Computed values

Within r²SCAN+rVV10, P-3m1 Sb2Te(0001) on F-43m SiC(110) (remark: this method failed a lab check: work of separation) is found to have an interfacial work of separation of 1.24 J/m^2. Within LDA, TmPdSb (F-43m) is found to have a net magnetization of 0.51 μB/atom. Within HSE06, LaInO3 (P63/mmc) is found to have a net magnetization of 0.00 μB/atom. An As vacancy in Ga2ZnSiAs4 (I-42m) was studied in r²SCAN with HSE06 band edges, where its unpaired-spin count for q = +1 equals 0.00, its unpaired-spin count for q = 0 equals 1, its unpaired-spin count for q = -1 equals 0.00, its unpaired-spin count for q = -2 equals 1 and its unpaired-spin count for q = -3 equals 0.00. Within r²SCAN, Os2KO6 (Fd-3m) is found to have an enthalpy of formation of -1.31 eV/atom. Pb2GeSe3 (C2/m) was studied in OFR2, where its cell volume per atom equals 26.3 Å3/atom. Ca2Pd7 (R-3m) was studied in r²SCAN, where its spontaneous magnetization equals 0.032 T and its spin polarisation at the Fermi level equals -5 %. CoMn(PO4)2 (P21/m) was studied in r²SCAN+U, where its net magnetization equals 0.00 μB/atom. ReB4 (P63/mmc) was studied in LDA, where its enthalpy of formation equals -0.22 eV/atom. Within r²SCAN+rVV10, SnZnRb2Cl6 (P1) is found to have an E_above_hull of 38 meV atom⁻¹, a crystal binding energy relative to isolated atoms of 3.19 eV/atom, a density ρ of 3.15 g/cm3 and a ΔEf with SOC of -1.723 eV/atom. KRbZnSe2 (Ima2) was studied in LDA, where its enthalpy of formation equals -1.05 eV/atom. Bi2Hg (P-3m1) was studied in HSEsol, where its calculated band gap equals 0.00 eV. When BiSeI (Pnma) is measured, the volume is 32.34 Å³/atom (293 K, diffraction). Within HSE06+D3(BJ), bismuth selenoiodide (BiSeI) (C2/m) is found to have a cell volume per atom of 31.0 Å3/atom. calcium dodecahydro-closo-dodecaborate (CaB12H12) (C2/c) was studied in r²SCAN, where its distance between the nearest boron and hydrogen atoms equals 1.19 Å and its distance between the nearest calcium and hydrogen atoms equals 2.33 Å. Er3SmS6 (P21/m) (at T = 300 K) was studied in r²SCAN, where its cubic-to-harmonic force ratio in percent at classical thermal displacements equals 17, its four-phonon share of heat-carrying phonon scattering in per cent equals 4 and its percentage of κ_lat carried by phonon coherences equals 6. amorphous 41.8In2O3-58.2SnO2 (mol%) was studied in r²SCAN+rVV10 (remark: a learned potential made the glass), where its vibrational specific heat (harmonic, T = 500 K) equals 0.424 kJ/(kg K) and its vibrational specific heat (harmonic, T = 600 K) equals 0.437 kJ/(kg K). Al3BN4 (P-6m2) was studied in HSE06, where its calculated minimum direct energy gap equals 3.485 eV. Within r²SCAN+rVV10, Sc2CeNa2Se6 (C2/m) is found to have a calculated direct band gap of 1.06 eV. Within r²SCAN, Ti6CSe2 (C2/m) is found to have a distance between the nearest titanium and carbon atoms of 2.13 Å and a distance between the nearest titanium and selenium atoms of 2.55 Å. CaNaK2Br5 (Cmc21) was studied in r²SCAN+rVV10, where its electron band mass equals 0.40 mₑ. Within r²SCAN, IrSc2O6 (P42/mnm) is found to have a Sc 3d PDOS per atom integrated over occupied states of 1.1, a DOS-weighted average of E − E_VBM over occupied Sc 3d states of -3.47 eV, an Ir 5d PDOS per atom integrated over occupied states of 6.0, a DOS-weighted average of E − E_VBM over occupied Ir 5d states of -5.22 eV, an O 2p PDOS per atom integrated over occupied states of 4.9 and a DOS-weighted average of E − E_VBM over occupied O 2p states of -3.14 eV. the Ga0.3125In0.6875As/AlSb heterojunction grown on In0.75Al0.25As(001) was studied in HSE06 + SOC, where its conduction band lineup (second layer measured from the first layer) equals 1.17 eV, its valence band lineup (first layer measured from the second layer) equals -0.326 eV, its calculated band gap of the first layer equals 0.405 eV and its calculated band gap of the second layer equals 1.24 eV. Within r²SCAN, PKU-5 (Al4B6O15) (at 300 K) is found to have an a-axis lattice thermal conductivity of a single 100 nm grain of 5.6 W/m·K, a lattice thermal conductivity along the b axis within a single 100 nm grain of 5.6 W/m·K and a c-axis lattice thermal conductivity of a single 100 nm grain of 13 W/m·K. NbAu3Te4 (P-43m) was studied in r²SCAN, where its powder SHG coefficient equals 12.0 pm/V, its maximum SHG coefficient d for parallel pump and harmonic polarizations equals 16.4 pm/V, its refractive index equals 3.193 and its Miller's delta equals 0.015 pm/V. ZnCd3Te4 (I-42m) was studied in r²SCAN+rVV10 and r²SCAN, where its Fröhlich α (electrons) equals 0.284, its electron-polaron binding energy Eb equals 6.1 meV, its electron polaron effective mass equals 0.10 mₑ, its Fröhlich α (holes) equals 0.638, its Eb (hole polaron) equals 14 meV and its average longitudinal optical (LO) phonon energy equals 21 meV. Ni12GaB5 (Immm) was studied in r²SCAN, where its ρλ product along the least favorable axis equals 22.8 ×10⁻¹⁶ Ω m². Within PBEsol, Sn2SiC (P3m1) (uniaxially strained by +2% along [0001]) (remark: without LO-TO splitting) is found to have an ω_max(Γ) of 516 cm⁻¹. Zn2PtSr (R-3m) was studied in r²SCAN, where its zz component of the Sr electric-field-gradient tensor in its principal axis system equals -4.20 ×10²¹ V/m², its EFG asymmetry parameter η at the Sr site equals 0.00, its abs(CQ) for Sr equals 31.0 MHz, its highest zero-field quadrupole resonance frequency of the Sr nuclei equals 5.17 MHz, its zz component of the Zn electric-field-gradient tensor in its principal axis system equals 10.0 ×10²¹ V/m² and its EFG asymmetry parameter η at the Zn site equals 0.00. Sc3AlO (Pm-3m) was studied in r²SCAN, where its bulk elastic modulus equals 109 GPa. CrGeSe3 (R-3) was studied in r²SCAN + SOC, where its μ₀M_spin equals 0.31 T. Within r²SCAN, LaAcK2S4 (P2/m) is found to have an enthalpy of formation of -2.21 eV/atom. Within r²SCAN+U, the (11-20) surface of CoSnO3 (R3c) (ending in O over O and O, from the bulk band edges) is found to have a surface electron affinity χ of 5.50 eV.